First-principles data

compound  space group  method  result  observed
InMoO6Sb  P4_2nm, no. 102  HSE06  theoretical direct band gap 2.03 eV  InMoO6Sb (orthorhombic layered van der Waals oxide, P21212): band gap = 2.9 eV (powder, UV-vis-NIR diffuse reflectance)
VFePdPt  I-4m2  r2SCAN  CIELAB lightness L* 82; CIE 1976 a* coordinate 1; b* 2; CIE 1976 a,b chroma 2  -